Simulation summary

Compound & Symmetry & Case & Functional & Remark & Result & experiment \\
\hline
tetragonal AgAuIn & I4mm, #107 & - & DFT-r2SCAN & - & volume-specific absorption cross-section σ$_{abs}$/V of a small sphere in H₂O (400–700 nm) 15 μm²/μm³; volume-specific absorption cross-section σ$_{abs}$/V of a small sphere in H₂O (700–1350 nm) 2.2 μm²/μm³ & - \\
Li2TlAlSe4 & I-4 & - & r²SCAN+rVV10 & - & K/μ 2.37; longitudinal acoustic velocity 3.51 km s⁻¹; shear sound velocity 1.82 km s⁻¹; mean sound velocity v$_m$ 2.04 km s⁻¹; Debye temperature 208 K; minimum lattice thermal conductivity 0.47 W m-1 K-1 & - \\
orthorhombic SrZn$_{15}$TeS$_{15}$ & Pmn2$_1$, #31 & - & r²SCANh & - & E$_f$ -1.05 eV atom⁻¹ & - \\
triclinic Ni$_7$RhAs$_7$Se$_8$S & P1, #1 & (100) face & DFT-r2SCAN & - & surface energy γ 0.46 J m-2 & - \\
monoclinic K$_3$Y$_2$AcO$_6$ & C2/m, #12 & - & DFT-HSE06 & - & theoretical electronic band gap 4.98 eV & - \\
hexagonal Sb$_2$Te & P$\bar{3}$m1, #164 & under uniaxial strain of +0.8% in the [1$\bar{1}$00] direction & vdW-DF & - & V/N 37.1 A^3/atom & - \\
B2 TiNi & - & - & DFT-r2SCAN & - & V/N 13.3 A^3/atom & TiNi (P21/m): volume = 13.73 Å³/atom (diffraction) \\
tetragonal AgLi$_2$PS$_4$ & I$\bar{4}$2m, #121 & - & DFT-r2SCAN & - & static relative permittivity 7.4 & - \\
tetragonal ZnO & I4/m, #87 & - & r²SCAN shifted to the HSE06 gap & - & ordinary-ray index of refraction at a wavelength of 589 nm 1.89; index of refraction along c at a wavelength of 589 nm 1.90 & ZnO (wurtzite, P63mc): refractive index = 2.02 (single crystal, at 589 nm, in the basal plane, 298 K); ZnO (zincite, P63mc): refractive index = 2.02 (at 589 nm, along c) \\
hexagonal Ti$_3$W$_2$ReSi$_{12}$ & P6$_4$22, #181 & - & DFT-r2SCAN & - & E$_f$ -0.42 eV atom⁻¹ & - \\
Mg3Ni2CuIn3 & P-62m & - & DFT-r2SCAN & - & density of states at the Fermi level 0.27 per eV per atom & - \\
monoclinic Y$_6$SiP$_2$Se$_3$ & C2/m, #12 & - & DFT-r2SCAN & - & avg. Im ε$_{inter}$ for λ from 800 to 2500 nm 1.9 & - \\
amorphous aluminum calcium boron oxynitride (Al$_{0.65}$Ca$_{0.19}$B$_{0.16}$O$_{1.302}$N$_{0.069}$) & - & - & r²SCAN+rVV10 & a learned potential made the glass & 300 K min. thermal conductivity (Cahill-Pohl) 1.3 W m-1 K-1; high-temperature minimum thermal conductivity (Cahill model) 1.6 W m-1 K-1; longitudinal sound speed c$_L$ 7.12 km s⁻¹; shear wave speed 3.81 km s⁻¹ & - \\
Gd2CN2O2 & P-3m1 & - & DFT-PBEsol & - & minimum optical phonon frequency ω$_{min}$ at the Γ point (imaginary modes negative) 91.84 cm^-1 & - \\
triclinic MgMn$_2$(PO$_4$)$_2$F$_2$ & P$\bar{1}$, #2 & - & r²SCAN+U & - & modulus of rigidity (G) 58 GPa; elastic modulus 144 GPa & - \\
hexagonal ordered Mg$_2$RuGe$_{0.5}$Si$_{0.5}$ & P$\bar{6}$m2, #187 & - & DFT-r2SCAN & - & zz component of the Ge electric-field-gradient tensor in its principal axis system 17.8 ×10²¹ V/m²; η$_Q$(Ge) 0.00; magnitude of the Ge quadrupole coupling constant 84.5 MHz; highest Ge NQR frequency 14.1 MHz; zz component of the Si electric-field-gradient tensor in its principal axis system 6.81 ×10²¹ V/m²; η$_Q$(Si) 0.00 & - \\